Simulation summary

| compound | space group | system | functional | remark | result | experimental value |
|---|---|---|---|---|---|---|
| A15 Ta$_3$Au | - | Co atom occupying a Ta lattice site (CoTa), 1 of 24 replaced | DFT (PBEsol) | - | density of states within about 0.4 eV of the Fermi energy 1.041 states/eV per atom | - |
| hafnium chromium silicide HfCrSi | Pnma | - | DFT-LDA | - | shear modulus 104 GPa; Young's modulus 266 GPa | - |
| C$_{10}$H$_9$ClO$_2$ | P-1 | - | r²SCAN+rVV10 | - | C$_{44}$ 4.7 GPa; C$_{55}$ 5.9 GPa; C$_{66}$ 14.8 GPa; C$_{14}$ -6.1 GPa; C$_{15}$ 8.0 GPa; C$_{16}$ -17.0 GPa | - |
| lutetium magnesium germanide Lu$_2$MgGe$_2$ | P4/mbm | - | HSE06 + SOC | - | 300 K thermoelectric power (TEP) without doping 3 uV/K; 600 K thermoelectric power (TEP) without doping 6 uV/K; 900 K thermoelectric power (TEP) without doping 7 uV/K | - |
| cubic C(100) covered by orthorhombic HfSi(110), coincidence cell 3 | - | - | r²SCAN+rVV10 | this method failed a lab check: work of separation | ideal work of separation (W$_{sep}$) 3.08 J/m² | - |
| cesium potassium samarium chloride Cs$_2$KSmCl$_6$ | Fm-3m | CB electrons | hybrid DFT (HSE06) | - | Seebeck coefficient S at T = 600 K and doping concentration 1e+18 cm⁻³ -744 uV/K; Seebeck coefficient S at T = 600 K and doping concentration 1e+19 cm⁻³ -546 uV/K; Seebeck coefficient S at T = 600 K and doping concentration 1e+20 cm⁻³ -349 uV/K; Seebeck coefficient S at T = 600 K and doping concentration 1e+21 cm⁻³ -162 uV/K | - |
| GeSi4C2 | R3m | +0.5% biaxial strain in the (0001) plane | PET-OMAD-S (machine-learned potential) | - | V/N 14.4 Å³ per atom | - |
| chromium nitride Cr$_2$N | Pbcn | - | DFT (r2SCAN) | - | Cr 3d PDOS at E$_F$ (states/eV/Cr atom) 0.20; N 2p PDOS at E$_F$ (states/eV/N atom) 0.025 | - |
| mercury molybdenum oxide Hg$_2$Mo$_2$O$_7$ | P-1 | - | DFT (r2SCAN) | without LO-TO splitting | highest phonon wavenumber at q = 0 (without LO–TO splitting) 976 cm-1 | - |
| strontium rhodium iridium germanide SrRhIrGe$_2$ | P4/nmm | - | DFT (r2SCAN) | - | mean Bader atomic volume of strontium 17.0 Å3; mean Bader atomic volume of rhodium 20.1 Å3; mean Bader atomic volume of iridium 24.4 Å3; mean Bader atomic volume of germanium 16.2 Å3 | - |
| Hf$_{0.54}$La$_{0.46}$O$_{1.018}$N$_{0.501}$ glass | - | - | r²SCAN+rVV10 | a learned potential made the glass; this method failed its lab check; its conductivities tend to be low | thermal conductivity at room temperature from Allen-Feldman theory 0.708 W/(m K); α(300 K) 0.331 mm²/s | - |
| MgV2O5 | Cmcm | - | DFT (PBEsol) | - | V/N 12.6 Å³ per atom | - |
| cadmium selenide CdSe | P6$_3$mc | Ag atom occupying a Cd lattice site (AgCd), 2b site (1/3, 2/3, 0.25) | hybrid DFT (HSE06) | further charges may be stable | (0/-1) acceptor level above the valence band 0.47 eV; (0/-1) acceptor level below the conduction band 1.08 eV | - |
| w-BN | - | - | DFT-LDA | - | V/N 5.8 Å³ per atom | BN (F-43m): volume 5.91 Å³/atom (diffraction) |
| BaIn2Se2S2 | Cccm | holes | r²SCAN + SOC | - | Seebeck coefficient S at room temperature and doping concentration 1e+18 cm⁻³ 509 uV/K; Seebeck coefficient S at room temperature and doping concentration 1e+19 cm⁻³ 315 uV/K; Seebeck coefficient S at room temperature and doping concentration 1e+20 cm⁻³ 147 uV/K; Seebeck coefficient S at room temperature and doping concentration 1e+21 cm⁻³ 60 uV/K | - |
| C1 Ga2 N1 V4 | P-3m1 | - | DFT (r2SCAN) | - | mean Bader atomic volume of vanadium 9.5 Å3; mean Bader atomic volume of gallium 17.6 Å3; mean Bader atomic volume of carbon 10.4 Å3; mean Bader atomic volume of nitrogen 9.6 Å3 | - |
| rhodium palladium indium carbide Rh$_4$Pd$_2$In$_2$C | P4/mmm | - | DFT (r2SCAN) | - | ⟨q$_{Bader}$⟩(Rh) -0.08 e; ⟨q$_{Bader}$⟩(Pd) -0.35 e; ⟨q$_{Bader}$⟩(In) 0.83 e; ⟨q$_{Bader}$⟩(C) -0.67 e | - |
| rubidium neptunium fluoride RbNp$_2$F$_8$ | C2/m | - | r²SCAN+U | - | theoretical smallest valence-to-conduction band separation at the same k-point 0.05 eV; theoretical band gap including spin-orbit coupling 0.00 eV | - |
| Pb4 S6 Se1 Sn3 | Cm | +2% strain applied along the [010] axis | hybrid DFT (HSE06) | - | theoretical lowest direct bandgap 0.485 eV; energy difference ΔE with respect to the unstrained lattice 1.923 meV atom⁻¹; tension-positive uniaxial stress 1.201 GPa | - |
| MgYAg$_2$ intermetallic | Fm-3m | - | DFT (r2SCAN) | - | density of states within about 0.2 eV of the Fermi energy 0.697 states/eV per atom; avg. Fermi velocity v$_F$ 5.326 10⁵ m/s; directionally averaged bare plasma frequency 5.408 eV; direction-averaged resistivity scaling figure of merit (ρ$_{0λ}$) 10.78 10⁻¹⁶ Ω m² | - |
| Ga2 Ge2 O7 | C2/c | - | MACE-MPA-0 (machine-learned potential) | - | G$_H$ 48.43 GPa; aggregate Young's modulus Y (VRH) 123.0 GPa; maximum zone-centre vibrational frequency of the computational cell 853.0 cm-1; ν$_H$ 0.270; longitudinal sound speed in the polycrystalline material 5.668 km s⁻¹; polycrystalline transverse sound velocity 3.184 km s⁻¹ | - |
| Zr$_3$Zn$_2$ intermetallic | C2/m | - | DFT (r2SCAN) | - | plasma energy ħω_p 2.01 eV; Fermi velocity v$_F$ (rms) 2.26 ×10⁵ m/s; λ × ρ$_0$ 29.4 ×10⁻¹⁶ Ω m²; minimum plasma frequency 1.79 eV; maximum Drude plasma frequency 2.26 eV; product of resistivity and electron mean free path along the most favourable axis 24.5 ×10⁻¹⁶ Ω m² | - |
| Ti4Ta2Mo | P-1 | - | DFT (r2SCAN) | - | C$_{45}$ 3.6 GPa; C$_{46}$ -5.0 GPa; C$_{56}$ 8.8 GPa | - |
| YRuRhGe2 | I-4m2 | - | DFT (r2SCAN) | metallic, and in good metals electrons carry most of the heat | Pugh's ratio B/G 1.93; speed of sound (longitudinal) 5.48 km s⁻¹; transverse elastic wave velocity v$_t$ 3.03 km s⁻¹; mean sound velocity v$_m$ 3.38 km s⁻¹; θ$_{Debye}$ 387 K; minimal lattice thermal conductivity (k$_{min}$) 0.95 W/(m K) | - |